Simulation summary

According to PET-MAD-S 1.6 (machine-learned potential), tetragonal Co₂CaSi₂ (space group I4/mmm) ((001) biaxial strain, ε = +2.4%) has a min. optical phonon freq. at Γ (imag. as negative) of 200.8 cm^-1.

Experiment gives ZnSe (F-43m) a thermal conductivity of 19 W/(m K) (300 K). At the DFT (PBEsol) level, orthorhombic ZnSe (space group Pmmn) shows a min. optical phonon freq. at Γ (imag. as negative) of 40.24 cm^-1, a direction-averaged lattice contribution to the thermal conductivity at 300 K of 4.033 W/(m K) and a mean κ_lat of the monoisotopic crystal at T = 300 K of 4.103 W/(m K).

According to PET-OMat-S (machine-learned potential), rhombohedral ordered SnSe₀.₇₅Te₀.₂₅ (space group R-3m) ((0001) biaxial strain, ε = -0.75%) has a min. optical phonon freq. at Γ (imag. as negative) of -32.71 cm^-1.

According to DFT (r2SCAN), SiGe3 (space group R3m) (-1.5% biaxial strain in the (0001) plane) has a min. optical phonon freq. at Γ (imag. as negative) of 58.79 cm^-1.

At the DFT (r2SCAN) level, monoclinic Pt₂IrV₃ (space group C2/m) shows a min. optical phonon freq. at Γ (imag. as negative) of 86.00 cm^-1.

At the DFT (r2SCAN) level, tetragonal InAlCu₄Sc₆ (space group I4/mmm) shows a min. optical phonon freq. at Γ (imag. as negative) of 28.29 cm^-1.

According to MACE-MPA-0 (machine-learned potential), ScAuTe2 (space group R3m) has a min. optical phonon freq. at Γ (imag. as negative) of 43.52 cm^-1.

According to hybrid DFT (HSE06), cubic LaMg₂ (space group Fd-3m) (at the lattice parameters of Mg₂Y) has a min. optical phonon freq. at Γ (imag. as negative) of 56.85 cm^-1.

At the DFT (r2SCAN) level, rhombohedral ordered In₀.₅Ga₀.₅Se (space group R3m) shows a min. optical phonon freq. at Γ (imag. as negative) of 45.23 cm^-1.

According to DFT (PBEsol), tetragonal NbFr₂SeI₅ (space group I4mm) has a min. optical phonon freq. at Γ (imag. as negative) of 24.94 cm^-1.

According to PET-OMAD-S (machine-learned potential), Ga3PBi2 (space group P3m1) has a min. optical phonon freq. at Γ (imag. as negative) of 26.20 cm^-1.

According to HSEsol, trigonal Nb₂TiSi₂C₅ (space group P3m1) has a min. optical phonon freq. at Γ (imag. as negative) of 55.33 cm^-1.